DFT results

Calculations on CuAu-ordered InGaSb2 with r2SCAN+rVV10 yield a phonon entropy at 50 K of 28.4 J/(mol K), a phonon entropy at 100 K of 68.0 J/(mol K), a phonon entropy at 200 K of 126.0 J/(mol K), a phonon entropy at 298 K of 163.6 J/(mol K), a phonon entropy at 600 K of 231.6 J/(mol K) and a phonon entropy at 1000 K of 282.4 J/(mol K).
Measurements on Fe (Im-3m) at ambient pressure find a heat capacity of 25.1 J/(mol K) (298.15 K, evaluated compilation) and a standard entropy of 27.15 J/(mol K) (298 K, heat capacity). Measurements on Fe (bcc, Im-3m) at ambient pressure find a Grüneisen parameter of 1.6 (298 K, from expansion, compressibility and heat capacity). Measurements on Fe (cubic) at ambient pressure find a linear thermal expansion coefficient of 12 10⁻⁶/K (298 K). Calculations on iron (Fe) in Fm-3m (under 2.5 GPa pressure) with PET-OMAD-S (machine-learned potential) yield a coefficient of linear expansion at 300 K averaged over the three principal axes of 11.11 ppm/°C, a thermodynamic Grüneisen parameter γ_th at 300 K of 2.732, a heat capacity at 300 K under constant pressure of 23.21 J/(mol K) and an absolute entropy at 298.15 K of 24.55 J/(mol K).
Calculations on LaZn3Si in I4mm with DFT-r2SCAN yield an energy above the hull (EAH) of 0.0 meV per atom, an energy of cohesion of 3.11 eV atom⁻¹, an electronic density of states at the Fermi level N(E_F) of 0.27 per eV per atom, a γ_band of 3.15 mJ/(mol K²) and a density of 6.44 g/cc.
Calculations on glassy Ge16Se21Te63 with r2SCAN+rVV10 (remark: a learned potential made the glass) yield a vibrational entropy S_vib at 300 K of 5.71 k_B per atom and a zero-point energy per atom of 20.7 meV per atom.
Calculations on Hf2NbSe2Te4 in P3m1 (under biaxial strain of +1.5% in the (0001) plane) with PBEsol+DMFT yield an electronic specific-heat coefficient γ of 11.880 mJ/(mol K²).
With DFT-r2SCAN, we obtain for Sr5InGe2 in I4/mcm an energy above the hull (EAH) of 18 meV per atom, an energy of cohesion of 3.00 eV atom⁻¹, an electronic density of states at the Fermi level N(E_F) of 0.29 per eV per atom, a γ_band of 5.52 mJ/(mol K²) and a density of 4.10 g/cc.
Calculations on Ti9In2GaN3 in P-3m1 with PBEsol+DMFT yield an electronic specific-heat coefficient γ of 44.97 mJ/(mol K²).
Measurements on TiO2 (I41/amd) find a linear thermal expansion coefficient of 5.78 10⁻⁶/K (298.15 K, synchrotron powder X-ray diffraction), a heat capacity of 57 J/(mol K) (anatase) and a standard entropy of 49.9 J/(mol K) (anatase, 298 K). Measurements on TiO2 (rutile, P42/mnm) find a Grüneisen parameter of 1.657 (298 K, thermal, from Hill average bulk modulus, resonance). Calculations on anatase titanium dioxide (TiO2) in I4_1/amd with DFT-r2SCAN yield a coefficient of linear expansion at 300 K averaged over the three principal axes of 4.674 ppm/°C, a thermodynamic Grüneisen parameter γ_th at 300 K of 0.991, a heat capacity at 300 K under constant pressure of 55.38 J/(mol K) and an absolute entropy at 298.15 K of 49.44 J/(mol K).
With DFT-r2SCAN, we obtain for Sr2ScPt3Ge4 in P-4m2 an energy above the hull (EAH) of 100 meV per atom, an energy of cohesion of 4.88 eV atom⁻¹, an electronic density of states at the Fermi level N(E_F) of 0.46 per eV per atom, a γ_band of 10.8 mJ/(mol K²), a density of 8.86 g/cc and a ΔH_f (incl. SOC) of -0.849 eV atom⁻¹.
Calculations on TaZrCrRu in P4mm with PBEsol+DMFT yield an electronic specific-heat coefficient γ of 11.452 mJ/(mol K²).
Calculations on the chromium diphosphide (100) surface (CrP2) in C2/m (3.5 Å thin film) with PBEsol+DMFT yield an electronic specific-heat coefficient γ of 10.572 mJ/(mol K²).
Calculations on NiPt4Ag in P4/mmm with DFT-r2SCAN yield an energy above the hull (EAH) of 33 meV per atom, an energy of cohesion of 5.10 eV atom⁻¹, an electronic density of states at the Fermi level N(E_F) of 0.63 per eV per atom, a γ_band of 8.88 mJ/(mol K²), a density of 17.64 g/cc and a ΔH_f (incl. SOC) of -0.051 eV atom⁻¹.
Calculations on the FeSn4 (101) surface in P4/mcc (8.5 Å thin film) with PBEsol+DMFT yield an electronic specific-heat coefficient γ of 27.365 mJ/(mol K²).
Calculations on Ni3Cu3Te in C2/m with PET-OMat, harmonic, at constant volume, on a structure that the potential relaxed and DFT didn't yield a harmonic phonon heat capacity at 298 K calculated with a machine-learned potential of 164.5 J/(mol K).
With DFT-r2SCAN, we obtain for Ca2La2Pd15 in R-3m an energy above the hull (EAH) of 61 meV per atom, an energy of cohesion of 4.42 eV atom⁻¹, an electronic density of states at the Fermi level N(E_F) of 0.69 per eV per atom, a γ_band of 31.0 mJ/(mol K²) and a density of 9.47 g/cc.
Calculations on YbBr2 in Pbca with r2SCAN+rVV10 yield a heat capacity at constant volume (50 K) of 42.0 J/(mol K), a heat capacity at constant volume (100 K) of 63.0 J/(mol K), a heat capacity at constant volume (200 K) of 71.4 J/(mol K), a heat capacity at constant volume (298 K) of 73.2 J/(mol K), a heat capacity at constant volume (600 K) of 74.4 J/(mol K) and a heat capacity at constant volume (1000 K) of 74.7 J/(mol K).
Calculations on Y6Sc2Zn in P4_2/mnm with DFT-r2SCAN yield an energy above the hull (EAH) of 100 meV per atom, an energy of cohesion of 3.80 eV atom⁻¹, an electronic density of states at the Fermi level N(E_F) of 1.16 per eV per atom, a γ_band of 24.66 mJ/(mol K²) and a density of 4.34 g/cc.
With r2SCAN+rVV10, harmonic, at constant volume, we obtain for SnSbSe3 in R3m a harmonic phonon specific heat C_ph at 298 K using the r2SCAN functional of 121.5 J/(mol K).
With DFT-r2SCAN, we obtain for Sc3TiNi8 in R3m an energy above the hull (EAH) of 39 meV per atom, an energy of cohesion of 4.94 eV atom⁻¹, an electronic density of states at the Fermi level N(E_F) of 0.82 per eV per atom, a γ_band of 23.2 mJ/(mol K²) and a density of 6.89 g/cc.
With DFT-r2SCAN, we obtain for LaY3Ag4 in P4/mmm an energy above the hull (EAH) of 4 meV per atom, an energy of cohesion of 3.78 eV atom⁻¹, an electronic density of states at the Fermi level N(E_F) of 0.64 per eV per atom, a γ_band of 12.08 mJ/(mol K²) and a density of 7.03 g/cc.
With DFT-r2SCAN, we obtain for Pd3Sn with 7/15 of the Pd sublattice occupied by Ni and 2/5 of the Sn sublattice by Zn (remark: it fails the test of stability) a volume change vs. the unreacted elements of -8.84 %, a formation enthalpy ΔH_f of -0.276 eV/atom and a reaction energy for formation from competing phases of 0.10 eV/atom.
Calculations on AgPt2S3 in P-3m1 (element: Ag) with r2SCAN, harmonic, at constant volume yield a harmonic phonon specific heat C_ph at 298 K using the r2SCAN functional of 135.0 J/(mol K).
Calculations on CoMo3 in Immm (under uniaxial strain of +0.5% in the [001] direction) with PBEsol+DMFT yield an electronic specific-heat coefficient γ of 25.132 mJ/(mol K²).
Calculations on Bi2SbTe in R-3m with r2SCAN+rVV10 yield an energy above the hull (EAH) of 84 meV per atom, an energy of cohesion of 2.64 eV atom⁻¹, an electronic density of states at the Fermi level N(E_F) of 0.73 per eV per atom, a γ_band of 6.88 mJ/(mol K²), a density of 8.57 g/cc and a ΔH_f (incl. SOC) of -0.037 eV atom⁻¹.